First-principles data

r²SCAN run on barium manganese arsenide (BaMn2As2) in I4/mmm, No. 139 finished: Cv (T = 50 K) = 46.0 J/(mol K), Cv (T = 100 K) = 87.5 J/(mol K), Cv (T = 200 K) = 112.5 J/(mol K), Cv (T = 298 K) = 119.0 J/(mol K), Cv (T = 600 K) = 123.5 J/(mol K), Cv (T = 1000 K) = 124.0 J/(mol K); vs experiment: heat capacity 130 J/(mol K) (tetragonal ThCr2Si2-type, 300 K, PPMS calorimetry)